crystal & space group & system & expt. & theory & remark & result \\
\hline
CdCN2 & R-3m & - & volume = 13.10 Å³/atom (diffraction) & PBEsol0 & - & average volume per atom 13.0 Å³/atom \\
MnBO3 & C2/c & - & - & HSE06 & - & average volume per atom 9.1 Å³/atom \\
Sr4Mg3Zn2 & C2/m & - & - & r2SCAN & - & zz component of the Zn electric-field-gradient tensor in its principal axis system 1.20 ×10²¹ V/m²; Zn quadrupolar asymmetry parameter ηQ 0.69; magnitude of the Zn quadrupole coupling constant 3.53 MHz; highest Zn NQR frequency 0.984 MHz \\
rhombohedral LaOF & R-3m & point defect N(O) & - & r2SCAN with HSE06 band edges & - & no. of unpaired electrons for defect charge +3 2; no. of unpaired electrons for defect charge +2 1; no. of unpaired electrons for defect charge +1 0.00; no. of unpaired electrons for defect charge 0 1; no. of unpaired electrons for defect charge -1 0.00 \\
AgC2N3 & Pnma & +1.5% biaxial strain in the (001) plane & - & r2SCAN-L & - & theoretical minimum vertical band gap 3.873 eV \\
NaCl-type NdP & - & - & - & r2SCAN & - & Nd 5d PDOS at EF (states/eV/Nd atom) 0.070; P 3p PDOS at EF (states/eV/P atom) 0.089 \\
LaSn/a-HfO2 gate stack & - & - & - & r2SCAN & a learned potential made the glass & vacuum work function of the separated metal slab 2.631 eV; work per unit area to separate the interface without relaxation 2.420 J/m² \\
Hf3SiC2 & P63/mmc & - & - & r2SCAN & - & G 137 GPa; Young modulus 332 GPa; lateral contraction ratio ν 0.21; crystal density 11.2 g/cm^3; bulk modulus under hydrostatic loading 190 GPa; elastic anisotropy index Aᵁ 0.05 \\
AgNi3Ca2As4 & P-4m2 & - & - & r2SCAN & - & interband part of Im ε(ω) at a photon energy of 3 eV 9.4; interband part of Im ε(ω) at a photon energy of 5 eV 7.6 \\
La6Co13Sn & I4/mcm & (101) surface, ending in La over Co and LaCo and, on the other side, ending in Co over La, Co and Co & - & r2SCAN & - & mean surface energy γ 1.43 J/m²; tensile surface stress averaged over both faces and all in-plane directions 1.0 N/m \\
In2CuHf & P4/mmm & - & - & r2SCAN & - & magnitude of the Cu quadrupole coupling constant 11.7 MHz; highest Cu NQR frequency 5.84 MHz; zz component of the In electric-field-gradient tensor in its principal axis system 15.3 ×10²¹ V/m²; In quadrupolar asymmetry parameter ηQ 0.30; magnitude of the In quadrupole coupling constant 285 MHz; highest In NQR frequency 47.1 MHz \\
Ti2ZrC3 & P-3m1 & - & - & r2SCAN & - & plasma frequency 3.61 eV; r.m.s. Fermi speed 6.41 ×10⁵ m/s; ρ0λ product 25.4 ×10⁻¹⁶ Ω m²; lowest Drude plasma frequency 3.56 eV; ħω_p (max) 3.71 eV; product of bulk resistivity and mean free path (ρ0λ) along the optimal axis 23.5 ×10⁻¹⁶ Ω m² \\
Ba2B2O5 & P-1 & at 300 K & - & r2SCAN & - & κL 1.4 W/mK; κ_lat without phonon-isotope scattering 1.4 W/mK; phonon thermal conductivity for a grain size of 100 nm 1.2 W/mK; lattice thermal diffusivity αL 0.80 mm²/s; CV/V 1.78 MJ/(m³ K); anharmonic linewidth/frequency (heat-capacity-weighted, %) 5.9 \\
Ga4Nb2Ti & I4/mmm & - & - & r2SCAN & - & real part of the dielectric constant at a wavelength of 633 nm 6.2; imaginary dielectric function ε2(633 nm) 23 \\
InSc2YN4 & Cmmm & +1% biaxial strain in the (001) plane, other dimensions held & - & PET-OMAD-S (machine-learned potential) & - & lowest optical phonon frequency at Γ (imaginary shown as negative) 111.5 cm-1 \\
Hf2ON2 & P1 & - & - & r2SCAN shifted to the HSE06 gap & - & n∞ 2.48; electronic dielectric constant 6.14; index of refraction at 589 nm 2.58; Δn (long-wavelength limit) 0.037; Δn at 589 nm 0.044; Abbe value 20 \\